Simulation summary

compound	symmetry	system	theory	remark	result	lab value
MgAg₂SiSe₃S	Cm, monoclinic	F on the Se site, 4b (0.11 0.23 0.71), allowed μi giving the lowest defect E_form	r2SCAN with HSE06 band edges	-	defect formation energy ΔHD,q (q = +1, EF = EV) 0.76 eV; defect formation energy ΔHD,q (q = 0, EF = EV) 2.53 eV; defect formation energy ΔHD,q (q = -1, EF = EV) 3.73 eV	-
platinum arsenide (Pt₂As)	P6₃/mmc, hexagonal	-	r²SCAN	-	density of states at the Fermi level with spin-orbit coupling 0.33 per eV per atom	-
ZrPt	Cmcm	-	r²SCAN	-	ρλ figure of merit along the worst transport axis 23.2 ×10⁻¹⁶ Ω m²	-
L12 Rh₃V	-	ε_[111] = +0.75%, uniaxial	MACE-MPA-0 (machine-learned potential)	-	frequency of the lowest Γ-point optical mode (negative values denote imaginary frequencies) 115.3 1/cm	-
UTl₂Te₂O₈	P1̄, triclinic	-	HSE06	-	calculated Eg 3.28 eV	-
calcium arsenide (CaAs₃)	P1̄, triclinic	-	r2SCAN with spin–orbit coupling	The undoped crystal's own electrons and holes change the coefficient by 10 μV/K or more up to 10¹⁹ per cm³ at 300 K, up to 10²⁰ at 600 K and up to 10²⁰ at 900 K, and the second set's often at heavier doping and lower temperature too. Those values, of which some even have their sign reversed, hang on the overlap, and on giving electrons and holes the same relaxation time. r2SCAN can close a real gap	Seebeck coefficient α at 300 K without doping 8 μV/K; Seebeck coefficient α at 600 K without doping -1 μV/K; Seebeck coefficient α at 900 K without doping -19 μV/K	-
orthorhombic Cu2GeSe3	Imm2	-0.5% biaxial strain in the (010) plane	PET-OMat-S (machine-learned potential)	-	cell volume per atom 22.2 Å3/atom	unstrained Cu2GeSe3 (Cc): volume = 21.48 Å³/atom (293 K, diffraction)
Rb4ICl3	I4/mmm	-	r2SCAN+rVV10	-	formation energy relative to the convex hull 39 meV per atom; energy of cohesion 3.19 eV atom⁻¹; D_calc 3.06 g/cc; SOC-corrected formation energy -2.096 eV atom⁻¹	-